Within r²SCAN, Nb2CaO4 (Pbcm) is found to have an isochoric heat capacity (50 K) of 9.1 J/(mol K), an isochoric heat capacity (100 K) of 37.8 J/(mol K), an isochoric heat capacity (200 K) of 98.0 J/(mol K), an isochoric heat capacity (298 K) of 130.2 J/(mol K), an isochoric heat capacity (600 K) of 161.7 J/(mol K) and an isochoric heat capacity (1000 K) of 169.4 J/(mol K).

GaIrTiMg (F-43m) was studied in PET-OMAD-S (machine-learned potential), where its lowest optical phonon at the zone centre (negative if imaginary) equals 147.1 cm⁻¹, its mean linear thermal expansion coefficient at 300 K equals 11.00 10⁻⁶/K, its mean Grüneisen parameter at 300 K equals 1.942, its heat capacity at constant pressure at 300 K equals 93.08 J/(mol K) and its entropy at 298.15 K equals 122.76 J/(mol K).

CuLa6Te2 (P-62m) was studied in r²SCAN+rVV10, where its energy above hull equals 18 meV/atom, its cohesive energy equals 4.68 eV/atom, its states at Fermi level equals 0.87 per eV per atom, its unenhanced Sommerfeld coefficient equals 18.45 mJ/(mol K²), its density equals 6.88 g/cm³ and its formation energy with spin-orbit coupling equals -0.840 eV/atom.

Within r²SCAN+DMFT at 600 K with a fixed double counting, ZrNbGa (P63/mmc) (double counting: fixed, bands: r2scan, kelvin: 600) is found to have a magnetic ions' share of the states at the poorer edge of the gap by DMFT, taken as 0 if there is no gap or a wide band sets it of 0.00 % and an electronic heat capacity coefficient by DMFT of 3.318 mJ/(mol K²).

NaSrRhH6 (F-43m) was studied in r²SCAN, where its vibrational entropy (50 K) equals 13.5 J/(mol K), its vibrational entropy (100 K) equals 43.2 J/(mol K), its vibrational entropy (200 K) equals 93.6 J/(mol K), its vibrational entropy (298 K) equals 132.3 J/(mol K), its vibrational entropy (600 K) equals 228.6 J/(mol K) and its vibrational entropy (1000 K) equals 320.4 J/(mol K).

Within r²SCAN, Ni4La2LiSi3 (P-4m2) is found to have an energy above hull of 18 meV/atom, a cohesive energy of 4.85 eV/atom, a states at Fermi level of 0.71 per eV per atom, an unenhanced Sommerfeld coefficient of 16.8 mJ/(mol K²) and a density of 6.21 g/cm³.

Within r²SCAN, harmonic, Rh2NiTi (P42/mmc) is found to have a ratio of the lowest phonon gap's upper edge to its lower (1 if there is no gap) by r2SCAN of 1, a zero-point energy by r2SCAN of 34.8 meV per atom and a vibrational entropy at 298 K by r2SCAN of 117.2 J/(mol K).

Al-alloyed Ag3Sn (Al site fraction 3/6 on the Sn sublattice) was studied in r²SCAN, where its volume change on forming from the elements equals -3.55 %, its heat of formation equals -0.0153 eV/atom and its energy above competing phases equals -0.0027 eV/atom.

Within PBEsol+DMFT, RhHf5 (C2/m) is found to have an electronic heat capacity coefficient γ of 15.258 mJ/(mol K²).

Within r²SCAN, AuNiMn4N2 (P-6m2) is found to have an energy above hull of 97 meV/atom, a cohesive energy of 4.21 eV/atom, a states at Fermi level of 0.34 per eV per atom, an unenhanced Sommerfeld coefficient of 6.48 mJ/(mol K²), a density of 8.81 g/cm³ and a formation energy with spin-orbit coupling of -0.390 eV/atom.

Al4La3Ge4 (C2/m) was studied in r²SCAN, where its energy above hull equals 99 meV/atom, its cohesive energy equals 4.38 eV/atom, its states at Fermi level equals 0.31 per eV per atom, its unenhanced Sommerfeld coefficient equals 7.9 mJ/(mol K²) and its density equals 5.44 g/cm³.

Within PET-MAD, harmonic, on a structure that the potential relaxed and DFT didn't, AlSiNSeF2 (Cc) is found to have a zero-point energy by a learned potential of 73.0 meV per atom and a vibrational entropy at 298 K by a learned potential of 115.2 J/(mol K).

CsPtP2O8 (R-3) was studied in r²SCAN, where its energy above hull equals 59 meV/atom, its cohesive energy equals 4.79 eV/atom, its states at Fermi level equals 0.28 per eV per atom, its unenhanced Sommerfeld coefficient equals 7.8 mJ/(mol K²), its density equals 4.71 g/cm³ and its formation energy with spin-orbit coupling equals -1.811 eV/atom.

Within r²SCAN, Sr2Pd3ZnSn4 (P-4m2) is found to have an energy above hull of 29 meV/atom, a cohesive energy of 3.70 eV/atom, a states at Fermi level of 0.41 per eV per atom, an unenhanced Sommerfeld coefficient of 9.7 mJ/(mol K²), a density of 7.35 g/cm³ and a formation energy with spin-orbit coupling of -0.660 eV/atom.

Within r²SCAN, Zr2CO (R3m) is found to have an energy above hull of 85 meV/atom, a cohesive energy of 7.37 eV/atom, a states at Fermi level of 0.14 per eV per atom, an unenhanced Sommerfeld coefficient of 1.32 mJ/(mol K²) and a density of 6.83 g/cm³.

Within r²SCAN, Cu2RhSc6 (Immm) is found to have an energy above hull of 37 meV/atom, a cohesive energy of 4.50 eV/atom, a states at Fermi level of 0.78 per eV per atom, an unenhanced Sommerfeld coefficient of 16.56 mJ/(mol K²) and a density of 4.73 g/cm³.

Within r²SCAN+U, NiSi(BO3)2 (R-3) is found to have a vibrational entropy (50 K) of 2 J/(mol K), a vibrational entropy (100 K) of 13 J/(mol K), a vibrational entropy (200 K) of 55 J/(mol K), a vibrational entropy (298 K) of 101 J/(mol K), a vibrational entropy (600 K) of 223 J/(mol K) and a vibrational entropy (1000 K) of 335 J/(mol K).

Ga2Ba3Si3 (Cmcm) was studied in r²SCAN, where its energy above hull equals 102 meV/atom, its cohesive energy equals 3.67 eV/atom, its states at Fermi level equals 0.27 per eV per atom, its unenhanced Sommerfeld coefficient equals 5.12 mJ/(mol K²) and its density equals 4.76 g/cm³.

Within r²SCAN, Cm2AsS (R-3m) is found to have an energy above hull of 0.0 meV/atom, a cohesive energy of 5.25 eV/atom, a states at Fermi level of 0.40 per eV per atom, an unenhanced Sommerfeld coefficient of 1.13 ×10⁻⁴ k_B/K per atom, a density of 10.26 g/cm³ and a net moment of 0.00 μB per formula unit.

Within PBEsol+DMFT, W3V2C2N3 (P-6m2) is found to have an electronic heat capacity coefficient γ of 6.78 mJ/(mol K²).

Within r²SCAN, NbVCu2Si4 (P4mm) is found to have an energy above hull of 22 meV/atom, a cohesive energy of 5.08 eV/atom, a states at Fermi level of 0.16 per eV per atom, an unenhanced Sommerfeld coefficient of 3.04 mJ/(mol K²) and a density of 6.01 g/cm³.

spinel Ni2CoO4 (Fd-3m) was studied in r²SCAN+U, where its energy above hull equals 22 meV/atom, its states at Fermi level equals 0.31 per eV per atom, its unenhanced Sommerfeld coefficient equals 5.11 mJ/(mol K²) and its density equals 5.81 g/cm³.

Within r²SCAN, Sc8AsSe3S4 (R-3m) is found to have an energy above hull of 32 meV/atom, a cohesive energy of 5.36 eV/atom, a states at Fermi level of 0.50 per eV per atom, an unenhanced Sommerfeld coefficient of 18.9 mJ/(mol K²) and a density of 4.36 g/cm³.

tantalum diantimonide (TaSb2) (C2/m) (element: Sb) was studied in r²SCAN+rVV10, harmonic, at constant volume, where its harmonic heat capacity at 298 K by r2SCAN equals 71.7 J/(mol K).

MoNb5 (Cmmm) was studied in r²SCAN, where its energy above hull equals 13 meV/atom, its cohesive energy equals 6.34 eV/atom, its states at Fermi level equals 1.20 per eV per atom, its unenhanced Sommerfeld coefficient equals 16.98 mJ/(mol K²) and its density equals 8.84 g/cm³.

Au5Sn with In on 2 of 4 Sn sites was studied in r²SCAN, where its volume change on forming from the elements equals -4.55 %, its heat of formation equals -0.0606 eV/atom and its energy above competing phases equals 0.019 eV/atom.

Within PBEsol+DMFT, TiZrGe (Ima2) (remark: doubtful: differences from other cells or methods may come from unequal k-meshes, smearings or other settings) is found to have an electronic heat capacity coefficient γ of 4.839 mJ/(mol K²).

Within r²SCAN, Pr2Ta2O7Cl2 (C2/m) is found to have an isochoric heat capacity (50 K) of 44 J/(mol K), an isochoric heat capacity (100 K) of 124 J/(mol K), an isochoric heat capacity (200 K) of 218 J/(mol K), an isochoric heat capacity (298 K) of 261 J/(mol K), an isochoric heat capacity (600 K) of 304 J/(mol K) and an isochoric heat capacity (1000 K) of 317 J/(mol K).

Mg3NbFe8 (R3m) was studied in r²SCAN, where its energy above hull equals 106 meV/atom, its cohesive energy equals 3.98 eV/atom, its states at Fermi level equals 0.65 per eV per atom, its unenhanced Sommerfeld coefficient equals 18.5 mJ/(mol K²) and its density equals 6.05 g/cm³.

Experiment gives MnGe (P213) a Sommerfeld coefficient of 16 mJ/(mol K²). Within PBEsol+DMFT, B20 manganese monogermanide (MnGe) is found to have an electronic heat capacity coefficient γ of 33.42 mJ/(mol K²).

Within GGA-PBEsol, Hf2TiB6 (P6/mmm) is found to have a lowest optical phonon at the zone centre (negative if imaginary) of 195.1 cm⁻¹, a mean linear thermal expansion coefficient at 300 K of 4.774 10⁻⁶/K, a mean Grüneisen parameter at 300 K of 1.352, a heat capacity at constant pressure at 300 K of 141.57 J/(mol K) and an entropy at 298.15 K of 111.24 J/(mol K).

Within r²SCAN, InNi5Si (P4/mmm) is found to have an energy above hull of 109 meV/atom, a cohesive energy of 4.54 eV/atom, a states at Fermi level of 0.70 per eV per atom, an unenhanced Sommerfeld coefficient of 11.55 mJ/(mol K²) and a density of 8.35 g/cm³.